Reported measurements

[experimental] Al2O3 (R-3c, powder): Interaction parameter W of the enthalpy of mixing of the corundum-hematite (Al2O3-Fe2O3) solid solution, with dH_mix = W X(1-X) and X the mole fraction of Fe2O3; positive means that mixing is endothermic (uncertainty 10 kJ/mol): value = 116 kJ/mol
[experimental] Mg2SiO4 (Imma, powder): Activation energy of Si volume (lattice) self-diffusion in Mg2SiO4 wadsleyite at 18 GPa and 1430-1630 C (+/-122 kJ/mol; positive means diffusion is faster when hotter). It is the overall Arrhenius energy of the Si-carrying point defect, which later work takes to be the Si vacancy, not the vacancy formation energy alone: value = 299 kJ/mol
[experimental] LaTaO4 (Cmc21, powder): Hydration enthalpy of LaTaO4 with 1% Ca on La, per mole of H2O: water vapour fills one doubly charged O vacancy and leaves two interstitial protons, H2O(g) + V_O(2+) + O_O -> 2 OH_O(+); negative means exothermic; uncertainty 10 kJ/mol: value = -100 kJ/mol
[experimental] SiO2 (C2/c, powder, 298 K): Enthalpy of coesite (C2/c) above alpha-quartz at 298 K, per mole of SiO2. This is the starting level for the change to alpha-cristobalite (P41212), which the same table puts 2.84 kJ/mol above alpha-quartz: value = 2.93 kJ/mol
[experimental] ZnO (F-43m, powder): Enthalpy of the rocksalt-to-wurtzite transition of ZnO on heating at 1 K/min between 300 and 500 K at ambient pressure, H(wurtzite) minus H(rocksalt) per mole of ZnO; negative means wurtzite is lower (zinc blende was not measured): value = -12 kJ/mol
[experimental] LiNbO3 (R-3, powder): Enthalpy of ilmenite-type LiNbO3 (R-3) above that of the ordinary lithium niobate form (R3c), per mole of LiNbO3; positive means R-3 is metastable and heat is released on going to R3c (uncertainty 4.1 kJ/mol): value = 9.8 kJ/mol
[experimental] Ti (P63/mmc): Partial enthalpy of solution of Al in hcp Ti at infinite dilution, per mole of Al, relative to solid Al (negative is exothermic), extrapolated from EMF data for 2.2 to 12.4 at.% Al at 923 to 1061 K: value = -130.8 kJ/mol
[experimental] LaAlO3 (R-3c, polycrystal): Activation energy of oxygen-ion conduction (hopping of the oxygen vacancies that compensate Ca) in LaAlO3 ceramic with 10% of La replaced by Ca, at 725-970 °C: value = 106 kJ/mol